We ran r2SCAN on V5Ge2Si (space group I4/mcm) and found that its largest spin moment within a sphere is 0.77 μB, its mean spin splitting in the top 1 eV of filled states is 0.013 eV, its mean spin splitting in the bottom 1 eV of empty states is 0.017 eV, its largest spin polarisation of a current is 0.0 % and its best other order less best altermagnet is 6.4 meV per magnetic atom.

We ran r2SCAN on AlHfMoNb (space group F4̄3m, #216) and found that its nearest neighbours (Hf–Al) is 2.84 Å, its nearest neighbours (Hf–Mo) is 2.84 Å and its nearest neighbours (Nb–Mo) is 2.84 Å.

We ran r2SCAN on indium orthovanadate-V and found that its volume is 11.0 Å³/atom. Experiment gives InVO4 (Cmcm) a volume of 13.53 Å³/atom (diffraction).

We ran r2SCAN on Li₄NpS₈U₃ (space group R3̄m, #166) and found that its magnetic moment is 0.81 μB/atom.

When MgPt₆Sc₅ (space group Immm, #71) is calculated with r2SCAN, the mean Bader basin volume (Sc) is 9.9 Å³, the mean Bader basin volume (Mg) is 5.6 Å³ and the mean Bader basin volume (Pt) is 25.6 Å³.

When Cu₄FePd₄ (space group I4/mmm, #139) is calculated with r2SCAN, the field gradient Vzz (Cu) is 2.09 ×10²¹ V/m², the field gradient's asymmetry (Cu) is 0.82, the quadrupole coupling size (Cu) is 11.1 MHz and the highest NQR line (Cu) is 6.15 MHz.

When Ni8RuRh2 (space group C2/m) is calculated with r2SCAN, the states at the Fermi level per eV per atom of its element (Ni 3d) is 0.96, the states at the Fermi level per eV per atom of its element (Ru 4d) is 0.96 and the states at the Fermi level per eV per atom of its element (Rh 4d) is 0.77.

We ran r2SCAN on InK₆O₄ (space group P6₃mc, #186) and found that its plasma frequency is 1.35 eV, its rms Fermi velocity is 4.42 ×10⁵ m/s, its resistivity times mean free path is 126 ×10⁻¹⁶ Ω m², its lowest plasma frequency is 0.50 eV, its highest plasma frequency is 2.23 eV and its resistivity times mean free path along best axis is 48.0 ×10⁻¹⁶ Ω m².

When Ag2HfS3 (space group C2/m) is calculated with r2SCAN, the formation energy is -0.91 eV/atom.

When CaAu2Al4Si (space group P4/nmm) is calculated with r2SCAN, the wavelength (dip in reflectance) is 670 nm and the reflectance (dip in reflectance) is 41 %.

We ran r2SCAN on Ba₃Ga₂GeSn (space group Imm2, #44) and found that its absorption of a small sphere in water (400 to 700 nm) is 13 μm²/μm³ and its absorption of a small sphere in water (700 to 1350 nm) is 4.6 μm²/μm³.

When monoclinic ferric niobate (space group P2/c, #13) (at 600 kelvin) is calculated with r²SCAN+U, the lattice thermal conductivity (a) is 4.5 W/(m K), the lattice thermal conductivity (b) is 3.0 W/(m K) and the lattice thermal conductivity (c) is 5.0 W/(m K).